{"formula": "ScAgAu", "sg": "I4mm", "xc": "RPA@PBEsol", "remark": "doubtful: it includes the strain energy of another functional's geometry", "enthalpy of formation [eV atom⁻¹]": -0.62}
{"formula": "Ba3SbI3", "sg": "I4132", "xc": "r2SCAN+rVV10", "single-particle level of the hole polaron measured from the VBM [eV]": 0.63, "STH binding energy [eV]": 0.222}
{"formula": "Ti2Mn4Ga3", "sg": "C2/m", "xc": "r²SCAN", "rigidity modulus [GPa]": 59.2, "Young modulus [GPa]": 146, "negative ratio of transverse to axial strain": 0.23, "density [g/cc]": 6.48, "bulk modulus −V(∂P/∂V) [GPa]": 90.7, "universal elastic anisotropy index": 1.8}
{"formula": "YCI", "sg": "C2/m", "xc": "r2SCAN+rVV10", "enthalpy of formation [eV atom⁻¹]": -1.06}
{"formula": "Na3SiS3", "sg": "P21/c", "xc": "r²SCAN", "closest Si–S contact distance [Å]": 2.13, "closest Na–S contact distance [Å]": 2.75}
{"formula": "CsMnH3", "sg": "P6_3/mmc", "xc": "r²SCAN", "density [g/cc]": 3.49, "energy above the convex hull of competing phases [meV/atom]": 11, "energy of cohesion [eV atom⁻¹]": 2.37}
{"formula": "Ag5BiS4", "sg": "Immm", "xc": "r2SCAN shifted to the HSE06 gap", "calculated E_onset − E_g [eV]": 0.47, "E_onset (direct absorption, α = 10/μm) [eV]": 1.96, "linear absorption coefficient (direct transitions, 589 nm) [per μm]": 12, "limiting efficiency of a 0.5-micrometre-thick solar cell based on the direct absorption spectrum [%]": 19.0}
{"formula": "ScZr4Ru", "sg": "C2/m", "xc": "r²SCAN", "electronic density of states at the Fermi level N(E_F) [per eV per atom]": 0.78}
{"formula": "YFeAl4", "sg": "P2_1/m", "xc": "r²SCAN", "ρ × λ (worst axis) [×10⁻¹⁶ Ω m²]": 41.6}
{"formula": "Mg4NiIrIn2", "sg": "P-6m2", "xc": "r²SCAN", "ρ × λ (worst axis) [×10⁻¹⁶ Ω m²]": 17.9}
{"formula": "BaPaMoO6", "sg": "P-31c", "xc": "HSE", "largest sphere-integrated Mo moment magnitude [Bohr magnetons]": 0.53}
{"formula": "Tl3VSe4", "sg": "I-43m", "case": "Fe-for-vanadium substitution, Δμ at the growth limit of lowest defect ΔH_f", "xc": "r2SCAN+rVV10 with HSE06 band edges", "remark": "further charges may be stable", "E_f(q = +3, E_F = E_VBM) [eV]": -0.11, "E_f(q = +2, E_F = E_VBM) [eV]": 0.14, "E_f(q = +1, E_F = E_VBM) [eV]": 0.28, "E_f(q = 0, E_F = E_VBM) [eV]": 1.14, "E_f(q = -1, E_F = E_VBM) [eV]": 2.09, "E_f(q = -2, E_F = E_VBM) [eV]": 3.13}
{"formula": "NbVO4", "sg": "P21/c", "xc": "HSE", "calculated electronic band gap [eV]": 1.97}
{"formula": "B4N2AsP", "sg": "Pm", "case": "4.5 GPa", "xc": "HSE", "lowest zone-center optical phonon frequency (negative if imaginary) [cm⁻¹]": 168.4}
{"formula": "rock-salt vanadium carbide", "sg": "Fm-3m", "xc": "rVV10", "remark": "without LO-TO splitting", "maximum zone-center phonon frequency (no LO-TO splitting) [cm⁻¹]": 517}
{"formula": "rock-salt scandium antimonide", "lab value": "volume = 25.05 Å³/atom (diffraction)", "xc": "r2SCAN+rVV10", "cell volume per atom [Å^3/atom]": 25.1}